Compound  Symmetry  System  measured  Method  V/N [Å³/atom]
LiTlMoCl6  C2  -  -  r2SCAN+U+rVV10  26.8
Rb2CrF5  P4/mmm  +4.5% biaxial strain in the (001) plane  unstrained Rb2CrF5 (Pnma): volume = 16.11 Å³/atom (diffraction)  r2SCAN  20.3
NbW2Mo9  Immm  under biaxial strain of -0.75% in the (010) plane  -  HSE06  15.5
Mg2HfIn3  Cmmm  -  -  r2SCAN  21.5
TlAgFeBr4  I-4  -  -  r2SCAN+U+rVV10  32.8
CuFeO2  P-1  -  CuFeO2 (R-3m): volume = 11.41 Å³/atom (diffraction)  r2SCAN+U  13.1
Ti6ZnIn  P4/mmm  -  -  r2SCAN  17.1
Na2Li2TcO4  C2/m  -  -  r2SCAN  11.2
Cu2HgSiSeS2Te  Cm  -  -  r2SCAN  22.2
Mo6Al7  R-3m  uniaxially strained by -1% along [0001]  -  r2SCAN  14.7
Pt5GaSi  P4/mmm  -  -  r2SCAN  15.2
C7H9N  Fdd2  at 0.5 GPa  C7H9N (Fdd2) at ambient pressure: volume = 9.48 Å³/atom (120 K, diffraction)  vdW-DF3-opt2  8.5
V6IrGa  Pm-3  -  -  r2SCAN  13.4
Ba2LaTi2O7  I4/mmm  -  -  r2SCAN+U  14.1
MnFeAl2  Fm-3m  -  -  MS1  13.4
CaPbSO6  P312  -  -  HISS+SOC  12.1
Sr3Ga2As4  C2/c  -  -  LDA  25.4
AuTi15O32  P-1  -  -  r2SCAN  10.5
Na3LiMg2Zn2F12  I41/acd  -  -  r2SCAN  12.2
WS  P-6m2  -  -  r2SCAN  14.4
CaHgIn2F10  P-1  -  -  SevenNet-0 (machine-learned potential)  16.9
Ba4AgInO  Cmcm  -  -  r2SCAN  37.2
BaRh5Si3  Cmcm  -  -  r2SCAN  16.9
W15RhB16  C2  -  -  r2SCAN  10.3